1. LiCe3SiS7 (P63): r2SCAN shifted to the HSE06 gap long-wavelength refractive index 2.31, high-frequency dielectric constant ε_∞ 5.34, real refractive index (589 nm) 2.39, optical birefringence (λ → ∞) 0.001, Δn at 589 nm 0.005, Abbe number (ν_d) 20
2. Co2ThPaO8 (I-4m2): r2SCAN+U shifted to the HSE06 gap long-wavelength refractive index 2.31, high-frequency dielectric constant ε_∞ 5.36, real refractive index (589 nm) 2.57, optical birefringence (λ → ∞) 0.219, Δn at 589 nm 0.298, direct absorption onset at α = 1 μm⁻¹ 2.27 eV
3. Rb4YAc3O8 (R-3m): r2SCAN shifted to the HSE06 gap with spin–orbit coupling long-wavelength refractive index 1.84, high-frequency dielectric constant ε_∞ 3.39, real refractive index (589 nm) 1.87, optical birefringence (λ → ∞) 0.063, Δn at 589 nm 0.069, Abbe number (ν_d) 35
4. Pa2O4S (R-3m): r2SCAN shifted to the HSE06 gap with spin–orbit coupling long-wavelength refractive index 2.80, high-frequency dielectric constant ε_∞ 7.87, real refractive index (589 nm) 3.23, optical birefringence (λ → ∞) 0.020, Δn at 589 nm 0.048, direct absorption onset at α = 1 μm⁻¹ 2.18 eV
5. Cu2O3 (Fdd2): r2SCAN shifted to the HSE06 gap long-wavelength refractive index 3.28, high-frequency dielectric constant ε_∞ 10.8, real refractive index (589 nm) 4.08, optical birefringence (λ → ∞) 0.419, Δn at 589 nm 0.495, direct absorption onset at α = 1 μm⁻¹ 1.56 eV
6. TaMo2O8 (Cm): r2SCAN+U shifted to the HSE06 gap long-wavelength refractive index 2.14, high-frequency dielectric constant ε_∞ 4.58, real refractive index (589 nm) 2.41, optical birefringence (λ → ∞) 0.051, Δn at 589 nm 0.166, direct absorption onset at α = 1 μm⁻¹ 2.11 eV
7. β-MgMoO4 (C2/m): r2SCAN shifted to the HSE06 gap long-wavelength refractive index 1.94, high-frequency dielectric constant ε_∞ 3.75, real refractive index (589 nm) 1.98, optical birefringence (λ → ∞) 0.033, Δn at 589 nm 0.037, Abbe number (ν_d) 30; vs experimental value: refractive index = 1.83 (powder, at 589 nm, middle principal value, grain immersion in white light)
8. Li2CaPbF8 (I-4): r2SCAN shifted to the HSE06 gap long-wavelength refractive index 1.54, high-frequency dielectric constant ε_∞ 2.39, real refractive index (589 nm) 1.56, optical birefringence (λ → ∞) 0.024, Δn at 589 nm 0.027, Abbe number (ν_d) 45
9. CsUTe2Cl (P21/m): r2SCAN+rVV10 shifted to the HSE06 gap long-wavelength refractive index 2.37, high-frequency dielectric constant ε_∞ 5.62, real refractive index (589 nm) 2.40, optical birefringence (λ → ∞) 0.468, Δn at 589 nm 0.610, direct absorption onset at α = 1 μm⁻¹ 1.72 eV
10. Ba2PbUS6 (C2/m): r2SCAN+rVV10 shifted to the HSE06 gap long-wavelength refractive index 2.70, high-frequency dielectric constant ε_∞ 7.29, real refractive index (589 nm) 3.31, optical birefringence (λ → ∞) 0.047, Δn at 589 nm 0.100, direct absorption onset at α = 1 μm⁻¹ 2.15 eV
11. V3OI7 (P3m1): r2SCAN+U+rVV10 shifted to the HSE06 gap long-wavelength refractive index 2.71, high-frequency dielectric constant ε_∞ 7.32, real refractive index (589 nm) 2.21, optical birefringence (λ → ∞) 0.473, Δn at 589 nm 0.328, direct absorption onset at α = 1 μm⁻¹ 1.26 eV
12. Ag2Cr2VS6 (C2/m): r2SCAN shifted to the HSE06 gap long-wavelength refractive index 3.01, high-frequency dielectric constant ε_∞ 9.03, real refractive index (589 nm) 3.10, optical birefringence (λ → ∞) 0.360, Δn at 589 nm 0.198, direct absorption onset at α = 1 μm⁻¹ 1.36 eV